Simulation summary

Q: What does hybrid DFT (HSE06) give for GaAl3O6 in Cm?
A: The computed Eg^dir is 5.86 eV and the computed band gap in the presence of spin-orbit coupling is 5.69 eV.
As measured, GaAl3O6 (alloy, R-3c) has a band gap of 7.88 eV (film, XPS energy-loss onset).

Q: What does hybrid DFT (HSE06) give for Bi3NbO7 in C2221?
A: The computed Eg^dir is 3.16 eV, the computed band gap in the presence of spin-orbit coupling is 2.84 eV and the computed Eg^dir (with SOC) is 2.97 eV.

Q: What does hybrid DFT (HSE06) give for B6TeO12 in R-3?
A: The computed Eg^dir is 5.92 eV.

Task: estimate the hybrid DFT (HSE06) result for LTON in Ima2.
Answer: computed Eg^dir 3.11 eV and computed band gap in the presence of spin-orbit coupling 2.97 eV

Task: estimate the DFT (r2SCAN) result for Sc3SbO7 in C2221.
Answer: computed Eg^dir 4.08 eV and computed band gap in the presence of spin-orbit coupling 4.07 eV

Q: What does r2SCAN+rVV10 give for C2H6BaN4O5 in P21/c?
A: The computed Eg^dir is 4.81 eV.

Task: estimate the hybrid DFT (HSE06) result for P2TeSe6 in R3.
Answer: computed Eg^dir 2.01 eV, computed band gap in the presence of spin-orbit coupling 1.58 eV and computed Eg^dir (with SOC) 1.75 eV

Task: estimate the hybrid DFT (HSE06) result for ordered Ga0.5Al0.5O in Ima2.
Answer: computed Eg^dir 2.35 eV

Q: What does r2SCAN+U give for CoTi(SO4)3 in Cc?
A: The computed Eg^dir is 2.27 eV.

Q: What does DFT (r2SCAN) give for TlSr2Al2F11 in I4/mmm?
A: The computed Eg^dir is 6.41 eV and the computed band gap in the presence of spin-orbit coupling is 6.04 eV.

Q: What does hybrid DFT (HSE06) give for Rb3Br2Cl in P-3m1?
A: The computed Eg^dir is 5.63 eV, the computed band gap in the presence of spin-orbit coupling is 5.47 eV and the computed Eg^dir (with SOC) is 5.47 eV.

Q: What does hybrid DFT (HSE06) give for LaCrO3 in Pnma?
A: The computed Eg^dir is 4.44 eV.
As measured, LaCrO3 (Pnma) has a band gap of 3.21 eV (powder).

Q: What does hybrid DFT (HSE06) give for CuPaS3 in Cmcm?
A: The computed Eg^dir is 1.09 eV, the computed band gap in the presence of spin-orbit coupling is 0.78 eV and the computed Eg^dir (with SOC) is 0.97 eV.

Task: estimate the hybrid DFT (HSE06) result for CsNaB2Br8 in P-3.
Answer: computed Eg^dir 5.96 eV, computed band gap in the presence of spin-orbit coupling 5.82 eV and computed Eg^dir (with SOC) 5.82 eV

Q: What does hybrid DFT (HSE06) give for CmTiO3Cl in C2/m?
A: The computed Eg^dir is 4.53 eV and the computed band gap in the presence of spin-orbit coupling is 3.97 eV.

Q: What does hybrid DFT (HSE06) give for SrMn2Cl6 in P-31m?
A: The computed Eg^dir is 5.26 eV.

Task: estimate the hybrid DFT (HSE06) result for FeSbSe in P21/c.
Answer: computed Eg^dir 1.45 eV

Q: What does DFT (r2SCAN) give for Mg3TcRuIn5 in R3m (no spin)?
A: The computed Eg^dir is 0.51 eV.

Q: What does hybrid DFT (HSE06) give for TiO(SO4) in P212121?
A: The computed Eg^dir is 4.26 eV.

Q: What does hybrid DFT (HSE06) give for Rh2O3(II)-type gallium sesquioxide?
A: The computed Eg^dir is 4.46 eV and the computed band gap in the presence of spin-orbit coupling is 4.30 eV.
As measured, Ga2O3 (β, C2/m) has a smallest direct gap of 4.9 eV (ARPES) and a band gap of 4.6 eV.

Task: estimate the hybrid DFT (HSE06) result for Gd3Cu3Sb4 in I-43d.
Answer: computed Eg^dir 0.52 eV and computed band gap in the presence of spin-orbit coupling 0.38 eV

Task: estimate the hybrid DFT (HSE06) result for Cu2ZnTiTe4 in P31.
Answer: computed Eg^dir 2.05 eV

Q: What does hybrid DFT (HSE06) give for LiTl2TiCl6 in C2/m?
A: The computed Eg^dir is 2.75 eV and the computed band gap in the presence of spin-orbit coupling is 2.67 eV.

Q: What does hybrid DFT (HSE06) give for Fr2TlInBr6 in Fm-3m?
A: The computed Eg^dir is 3.08 eV, the computed band gap in the presence of spin-orbit coupling is 2.21 eV and the computed Eg^dir (with SOC) is 2.99 eV.

Q: What does hybrid DFT (HSE06) give for ZrSnO4 in Cmmm?
A: The computed Eg^dir is 3.89 eV.

Q: What does hybrid DFT (HSE06) give for Cr2Te4O11 in P21/c?
A: The computed Eg^dir is 3.76 eV and the computed band gap in the presence of spin-orbit coupling is 3.63 eV.

Q: What does DFT (r2SCAN) give for Mg2PN3 in Cc?
A: The computed Eg^dir is 4.07 eV.

Task: estimate the HSE06, corrected for spin-orbit coupling result for Ba2V2Te2O11 in P21/m.
Answer: computed Eg^dir 4.70 eV

Q: What does r2SCANh give for corundum-type Mg4Ta2O9?
A: The computed Eg^dir is 5.77 eV.

Task: estimate the hybrid DFT (HSE06) result for ordered MgSe0.2S0.8 in I4/mmm.
Answer: computed Eg^dir 3.66 eV and computed band gap in the presence of spin-orbit coupling 3.43 eV

Task: estimate the hybrid DFT (HSE06) result for Ca3Fe2O5Cl2 in I4/mmm.
Answer: computed Eg^dir 3.72 eV
In experiments on it, the optical gap is 2.08 eV (from a direct-gap Tauc fit, at an unstated temperature, by optical absorption).

Task: estimate the hybrid DFT (HSE06) result for Ba2MgPoO6 in Fm-3m.
Answer: computed Eg^dir 2.02 eV